Compound  Space group  System  Theory  Remark  Result  experiment
hexagonal barium dibromide  -  -  r2SCAN+rVV10 and r2SCAN  -  max. longitudinal piezo coefficient e 0.41 C m⁻²; max. longitudinal piezo coefficient d 15.9 pC/N; max. shear d coefficient 31.9 pC/N; absolute value of the hydrostatic piezoelectric modulus d_h 0.0 pC/N; piezoelectric voltage constant g_33 maximized over crystal orientation 167 mV m/N; maximum piezoelectric coupling k² for the thickness mode 3.7 %  -
Mg2Mo3O8  P63mc  -  r2SCAN and r2SCAN+U  signs depend on the cell's orientation  electrooptic constant r51 3.15 pm/V; electrooptic constant r13 1.47 pm/V; electrooptic constant r33 -1.05 pm/V  -
CuSeO₃ (cupric selenite)  P2₁/c  -  r²SCAN  -  magnetic moment 0.0 Bohr magnetons per atom  CuSeO3 (Pnma): saturation moment per atom = 0.16 μB (powder, SQUID magnetometry in 1 T)
Ni3TeO6  P21/c  -  r2SCAN+U  -  energy separation to the next valence band of the same spin 0.01 eV  -
HfPd₂Cu  I4/mmm  -  r²SCAN  -  lowest ω_opt(Γ) (< 0 if imaginary) 135.1 cm⁻¹  -
Fm-3m HoS(100) on Fd-3m MgAl2O4(110)  -  -  r2SCAN+rVV10  this method failed a lab check: work of separation  work of separation 1.43 J/m2  -
ordered Rb₀.₅K₀.₅SbS₂  C2  -  MACE-MPA-0 (machine-learned potential)  -  lowest ω_opt(Γ) (< 0 if imaginary) 19.18 cm⁻¹  -
Ba₂AlNbS₆  R3̄m  -  r²SCAN  -  formation energy relative to the convex hull 87 meV per atom; cohesive energy 4.85 eV atom⁻¹; ρ 4.22 g/cm3  -
RhHf  Pm3̄m  -  r²SCAN  -  N(E) within ~0.2 eV of E_F 0.854 states/eV per atom; mean Fermi speed 5.841 10⁵ m/s  -
Zr₄Mo₂C₃P₃  C2/c  -  r²SCAN  -  molybdenum electric field gradient (V_zz) 1.75 ×10²¹ V/m²; η_Q(Mo) 0.66; magnitude of the Mo quadrupole coupling constant 0.933 MHz; highest-frequency Mo NQR line 0.261 MHz  -
SrMoNiP₂  I4̄m2  -  r²SCAN  metallic, and in good metals electrons carry most of the heat  Pugh ratio (K/G) 2.05; v_l 5.15 km/s; shear wave velocity 2.80 km/s; Debye sound velocity v_D 3.12 km/s; T_Debye 351 K; minimum lattice thermal conductivity 0.85 W/m·K  -
IrF₄ (iridium(IV) fluoride)  Fdd2  (100) surface, 11.7 Å thick film  HISS  doubtful: it includes the strain energy of another functional's geometry  specific surface energy 0.9 J/m2  -
TiSnO₄  I4̄m2  under biaxial strain of +4.5% in the (001) plane, other dimensions fixed  HSE  -  calculated E_g 3.7 eV  -
B2 LaMg  -  -  r²SCAN  -  mean vibrational wavenumber of the La sublattice 76 cm⁻¹; mean vibrational wavenumber of the Mg sublattice 175 cm⁻¹  -
Sc₄GeCAs  I4mm  -  r²SCAN  -  bulk modulus 98 GPa  -
Na4CoO3  Cc  (001) surface  r2SCAN+U  with the H2O and NH3 split  E_ads(H₂O) − E_ads(NH₃) on a metal or metalloid ion -1.03 eV  -